| Crystal | Space group | Case | Functional | Result | experiment |
|---|---|---|---|---|---|
| L12 scandium trialuminide | Pm-3m | 4 GPa | r²SCAN | theoretical energy band gap 0.00 eV | - |
| Eu-Rh-Cd compound EuRh2Cd2 | I4/mmm | - | r²SCAN | crystal density 9.12 g/cm^3; E_coh 3.30 eV per atom; N(E_F) 1.04 per eV per atom | - |
| As-doped ZnTe (10^18.2 cm⁻³) grown at 690 °C with an anion share of 0.2 | - | - | HSE (33% exact exchange) defect energies in mass action | log₁₀ of the valence-band hole concentration in cm⁻³ 18.03; chemical-potential supersaturation -0.375 eV | - |
| CsZn4P3 (cesium zinc phosphide) | P4/mmm | - | r²SCAN+rVV10 | crystal density 4.82 g/cm^3; E_compound − E_competing phases -50 meV atom⁻¹; E_coh 2.68 eV per atom | - |
| KInTi2O6 (potassium indium titanium oxide) | Pmc21 | - | r²SCAN+U | theoretical E_g^dir 3.01 eV | - |
| Li3TaTe4 (lithium tantalum telluride) | Pm-3m | - | PET-OMat-S (machine-learned potential) | elastic stiffness constant C11 106.9 GPa; elastic stiffness constant C12 6.81 GPa; elastic stiffness constant C44 -8.44 GPa | - |
| wurtzite aluminium nitride | - | - | PBEsol | electron effective mass m* 0.30 m_0 | - |
| lanthanum oxide iodide (LaOI) | P4/nmm | temperature: 300 | Boltzmann equation in r²SCAN+D4 | Tr(κ_L)/3 at 300 K from DFT (r2SCAN) and the Boltzmann transport equation 5.72 W m-1 K-1 | - |
| CuScSeS | C2/m | - | HSE06 | ΔE_f -1.41 eV per atom | - |
| jadeite-type NaAlGe2O6 | - | - | PBE | crystal density 4.19 g/cm^3; E_compound − E_competing phases 10 meV atom⁻¹; E_coh 5.09 eV per atom | - |
| alpha-titanium | P63/mmc | (0001) in-plane biaxial strain of -0.8% | GFN1-xTB (tight binding) | volume per atom 18.1 Å³ per atom | unstrained Ti (P63/mmc): volume 17.64 Å³/atom (diffraction) |
| RbLuHf2O6 (rubidium lutetium hafnium oxide) | P21/m | - | HSE06 | theoretical energy band gap 5.76 eV | - |